- niobium dioxide bromide [P4/nmm]: r2SCAN+rVV10 magnetization M 0.00 μB/atom
- Sr2Ca(BO3)2 [C2/m]: an optimally tuned hybrid (PBE-based) tuned fraction of short-range exact exchange 32.7 %, spread of the Wannier function used for tuning 1.07 Å²
- indium monoselenide, isolated sheet, bilayer, parallel stacking, Se over Se: PBE+D3 adhesion energy between the two layers 0.179 J m-2
- BiIBr2 [C2/m]: HSE06 calculated minimum vertical gap between the valence and conduction bands 2.27 eV
- lanthanum oxytelluride [I4/mmm]: r2SCAN density 6.47 g/cm³, formation energy ΔEcp relative to the most competing phases -219 meV/atom, cohesion energy 6.47 eV atom⁻¹
- V2WCN2 [P3m1]: PBEsol formation enthalpy -0.89 eV atom⁻¹
- Ni(OH)F [Pmn21]: a study of an altermagnet's splitting in HSE06 (with r2SCAN+U's k-mesh correction) mean altermagnetic spin-splitting energy calculated with the HSE06 hybrid functional 0.029 eV
- CsMn4P3 [P4/mmm]: r2SCAN+rVV10 max. atomic moment 3.73 μB, magnetization 0.00 T, energy advantage of parallel spin alignment over the best alternative arrangement -284.4 meV per magnetic atom
- Hf2BeAl3 [P63/mmc]: r2SCAN magnetization M 0.00 μB/atom
- MoPt2-type VPt2 [Immm]: PET-OMAD-S (machine-learned potential) polycrystalline shear modulus in the Voigt-Reuss-Hill approximation 116.3 GPa, Hill-averaged Young's modulus 303.8 GPa, νH 0.306, longitudinal wave speed cL in a polycrystal 4.913 km s⁻¹, aggregate shear-wave velocity VS 2.596 km s⁻¹, Debye temperature ΘD from the average sound velocity 357.2 K
- indium monotelluride-II: r2SCAN atomic volume 30.2 Å³ per atom [measured: volume = 29.22 Å³/atom (diffraction)]
- Ag2NiO2 [C2/m]: r2SCAN (remark: the magnetic order is undecided) max. atomic moment 0.89 μB, magnetization 0.00 T, magnitude of the spin polarization at the Fermi level 0.0 %, energy advantage of parallel spin alignment over the best alternative arrangement -1 meV per magnetic atom
- K2Au2SnS4 [P-1]: r2SCAN+rVV10 atomic volume 26.4 Å³ per atom [measured: volume = 26.85 Å³/atom (diffraction)]
- Co2NiCu3 [P-3m1], point defect Pd_Co, 25% Pd-doped: PBE lattice parameter a 2.562 Å, unit cell dimension c 12.54 Å, mean dopant–neighbour distance over the 12 closest atoms 2.625 Å, lattice volume change on a per-atom basis 4.110 %
- Ba2InVO6 [Fm-3m]: SevenNet-l3i5 (machine-learned potential) polycrystalline shear modulus in the Voigt-Reuss-Hill approximation 68.89 GPa, Hill-averaged Young's modulus 177.0 GPa, elastic stiffness c11 218.2 GPa, elastic stiffness c12 96.57 GPa, elastic stiffness c44 74.86 GPa, νH 0.285
- CsCaI3 [I4/mcm]: r2SCAN+rVV10 density 4.11 g/cm³, formation energy ΔEcp relative to the most competing phases 18 meV/atom, cohesion energy 3.31 eV atom⁻¹ [measured: CsCaI3 (Pnma): density = 4.1 g/cm³ (single crystal)]
- Ni4CrCl10 [Pnnm], transition: Néel: r2SCAN+U linear response mean-field Néel temperature T_N from linear-response theory 205 K, Curie-Weiss temperature from linear response -174 K, energy width of the spin-wave dispersion from a linear-response (LR) calculation 65 meV, spin-wave speed c from linear-response exchange parameters 15.1 km s⁻¹
- germanium disulfide [P42/nmc]: B3LYP calculated lowest direct bandgap 2.694 eV
- MgBeSe2 [P3m1]: PET-OMAD-S (machine-learned potential) elastic stiffness c44 21.43 GPa, νH 0.298, longitudinal wave speed cL in a polycrystal 4.962 km s⁻¹, aggregate shear-wave velocity VS 2.660 km s⁻¹, Debye temperature ΘD from the average sound velocity 319.2 K
- SnSe grown at 590 °C (anion share 1) with Na at a doping level of 10^19.77 cm⁻³: VASP (PBEsol with hybrid band edges) log₁₀(p/cm⁻³) 19.80, decimal logarithm of the compensation charge density in cm⁻³ 15.59, thermodynamic supersaturation -0.190 eV
- RbNaTe [Pnma]: HSE06+D3 formation enthalpy -1.18 eV atom⁻¹
- LiHfRh2 [Fm-3m]: r2SCAN, for the best-conducting or the mean polarisation (remark: above a zero of ε1 at 2.29 eV that is too damped to count) lowest plasmon energy for the most conductive or the average polarisation 11.08 eV
- Y3Fe2C3 [I4/mmm]: r2SCAN max. atomic moment 2.13 μB, magnetization 0.00 T, magnitude of the spin polarization at the Fermi level 0.0 %, energy advantage of parallel spin alignment over the best alternative arrangement -94 meV per magnetic atom
- HfSeTe [P3m1], isolated sheet, 3-layer stack: PBE+D3(BJ) energy of cleavage 0.48 J m-2
- Na2FeRuO4 [P2/m], double counting: following, kelvin: 600: PBEsol+DMFT at 600 K, paramagnetic paramagnetic bandgap Eg calculated with DMFT 0.0 eV, largest dynamically screened local magnetic moment along a single axis in the paramagnetic phase (DMFT) 4.7 μB, largest DMFT instantaneous local moment m_inst along the spin quantisation axis 4.77 μB
- Hf2Si [I4/mcm]: PBEsol bulk modulus B0 151 GPa
- Lu3BO6 [P21/c]: r2SCAN atomic volume 12.1 Å³ per atom
- Li2MgBr4 [Pmn21]: r2SCAN (remark: without LO-TO splitting) highest phonon wavenumber at q = 0 (without LO–TO splitting) 338 cm⁻¹
- LuGe2TaO6 [P4/mmm]: SevenNet-l3i5 (machine-learned potential) lowest optical phonon frequency at Γ (imaginary shown as negative) -343.1 cm⁻¹
- α-germanium selenide [Pnma], isolated sheet, 1-layer slab: LDA surface electron affinity 3.56 eV [measured: GeSe (Pnma): surface electron affinity = 4.27 eV (ionisation energy less the band gap)]
- gadolinium nitride [Fm-3m]: r2SCAN density 9.24 g/cm³, formation energy ΔEcp relative to the most competing phases -497 meV/atom, cohesion energy 6.18 eV atom⁻¹, density of states at the Fermi energy 0.03 per eV per atom [measured: density = 9.105 g/cm³ (NaCl type)]
- Cs2TlRhF6 [Fm-3m]: r2SCAN density 5.81 g/cm³, formation energy ΔEcp relative to the most competing phases -41 meV/atom, cohesion energy 3.83 eV atom⁻¹